Task: estimate the r2SCAN meta-GGA result for CsLaO2 (space group R-3m).
Answer: static ε_r 22.8

Task: estimate the DFT (PBEsol) result for ordered Ge0.25Si0.75 (space group P3m1).
Answer: Voigt–Reuss–Hill shear modulus 59.03 GPa, VRH-averaged elastic modulus E 144.5 GPa, elastic modulus C11 176.8 GPa, elastic modulus C12 49.33 GPa and elastic modulus C13 33.22 GPa

Q: What does HSE06 hybrid DFT give for BeGeN2 (space group Pmc21)?
A: The net magnetic moment μ is 0.00 μB per atom.

Task: estimate the DFT (PBE) result for the (11-20) surface of GeSiCSn (space group P3m1) (3.7 Å film).
Answer: E_vac − E_CBM 3.93 eV

Task: estimate the r2SCAN meta-GGA result for ZnICl (space group I2_12_12_1).
Answer: volume 33.5 Å3/atom

Q: What does r2SCAN meta-GGA give for LiNbCo2 (space group I4/mmm)?
A: The ρ_calc is 7.12 g/cc, the atomisation energy per atom is 4.30 eV per atom and the density of states at the Fermi level is 0.339 per eV per atom.

Q: What does r2SCAN meta-GGA give for Ti2O3 (space group Immm)?
A: The ρ_calc is 4.54 g/cc, the energy relative to competing phases is -18 meV atom⁻¹, the atomisation energy per atom is 6.74 eV per atom and the density of states at the Fermi level is 0.49 per eV per atom.
Measurements on Ti2O3 (R-3c) find a density of 4.53 g/cm³ (298 K) and a cohesive energy of 6.7 eV per atom (heat of atomization of crystalline solid).

Q: What does HSE06 hybrid DFT give for Sr2Fe2OS2F2 (space group I4/mmm)?
A: The calculated E_g (direct) is 3.04 eV.

Q: What does r2SCAN meta-GGA give for vacancy-ordered double perovskite Cs2PdBr6 (space group Fm-3m)?
A: The net magnetic moment μ is 0.00 μB per atom.

Task: estimate the r2SCAN meta-GGA result for RbAlSi2O6 (space group Cc).
Answer: ρ_calc 3.01 g/cc, energy relative to competing phases 41 meV atom⁻¹ and atomisation energy per atom 6.07 eV per atom

Q: What does r2SCAN meta-GGA give for LiOs2Be7Si2 (space group P3m1)?
A: The formation enthalpy is -0.32 eV per atom.

Task: estimate the r2SCAN meta-GGA result for Li2GaAlO4 (space group Pmn2_1).
Answer: formation enthalpy -2.58 eV per atom

Q: What does DFT (PBE) give for ordered Ga0.25Al0.75As (space group P3m1)?
A: The effective mass of electrons is 0.08 m0.

Q: What does DFT (PBE) give for Mn3Fe2B2 (space group Amm2)?
A: The maximum local moment m_max is 2.34 μ_B, the saturation magnetization is 1.51 T, the Fermi-level spin polarization magnitude is 46 % and the energy by which FM order is favored over the best competing order is 18 meV per magnetic atom.

Q: What does HSE06 hybrid DFT give for LiAl(SO4)2 (space group C2/m)?
A: The formation enthalpy is -1.93 eV per atom.

Task: estimate the r2SCAN+rVV10 result for CsGdZnSe3 (space group Cmcm).
Answer: modulus of rigidity 18 GPa and Young's modulus of elasticity 45 GPa

Task: estimate the r2SCAN meta-GGA result for La4As3 (space group I-43d).
Answer: volume 28.0 Å3/atom

Q: What does r2SCAN meta-GGA give for Mg5In2 (space group Ibam)?
A: The ρ_calc is 3.64 g/cc, the energy relative to competing phases is -1 meV atom⁻¹, the atomisation energy per atom is 2.03 eV per atom and the density of states at the Fermi level is 0.34 per eV per atom.

Q: What does DD-r2SCANH give for Er3Au3Sb4 (space group I-43d) (remark: 4f levels left out)?
A: The DD-r2SCANH minimum direct gap minus fundamental gap is 0.15 eV.

Task: estimate the DFT (PBE) result for Pb2SnF6 (space group Imm2).
Answer: calculated band-gap energy 3.49 eV

Task: estimate the HSE06 hybrid DFT result for Sr3Co(CN)3 (space group P6_3/m).
Answer: calculated E_g (direct) 2.02 eV

Task: estimate the EAM (force field) result for C15 ZrMo2 (space group Fd-3m) (-2.4% biaxial strain in the (001) plane).
Answer: strain-induced change in total energy 23.93 meV atom⁻¹ and average in-plane stress (σ_xx + σ_yy)/2 (tensile > 0) -9.030 GPa

Q: What does r2SCAN meta-GGA give for MgWO4 (space group C2)?
A: The formation enthalpy is -2.62 eV per atom.
Experimentally, MgWO4 (P2/c) has a formation enthalpy of -345.2 kcal/mol (298 K).

Q: What does PET-OMAD-S (machine-learned potential) give for AgCuAl (space group F-43m)?
A: The B_0 is 94 GPa.

Task: estimate the r2SCAN meta-GGA result for Co2InSe2 (space group I4/mmm).
Answer: maximum local moment m_max 2.14 μ_B, saturation magnetization 0.00 T, Fermi-level spin polarization magnitude 0.0 % and energy by which FM order is favored over the best competing order -6 meV per magnetic atom

Q: What does r2SCAN+rVV10 give for Na2B3O (space group Cmcm)?
A: The modulus of rigidity is 29 GPa and the Young's modulus of elasticity is 76 GPa.

Q: What does HSE06@PBE give for wurtzite ZnTe (at 6 GPa)?
A: The calculated direct gap E_g,dir is 2.534 eV.
Measurements on ZnTe (P63mc) find a band gap of 2.3 eV (nanostructure, micro-photoluminescence of single nanowires at room temperature).

Q: What does phonons alone in r2SCAN, at 300 K give for LaRhSi3 (space group I4mm)?
A: The electron mean free path λ at 300 K (r2SCAN) is 6.4 nm.

Task: estimate the DFT (PBEsol) result for calcite-type ScBO3 (space group R-3c) (at 4.5 GPa) (remark: without LO-TO splitting).
Answer: highest Γ-point phonon frequency 1236 cm-1

Q: What does DFT (PBE) give for CuAlS2 (space group Pnma)?
A: The net magnetic moment μ is 0.00 μB per atom.

Q: What does PBE+D3(BJ) give for a 2D sheet of TaSnS3Se (space group Pm) (2 layers)?
A: The cleaving energy is 0.42 J/m^2.

Q: What does DFT (PBE) give for Ag2NiCl4 (space group Cmmm)?
A: The volume is 23.7 Å3/atom.